DFT results

[r2SCAN+D3] Ni2HfGa (Fm-3m, no. 225): length of lattice vector a = 5.995 Å [experiment: a = 6.045 Å (diffraction)]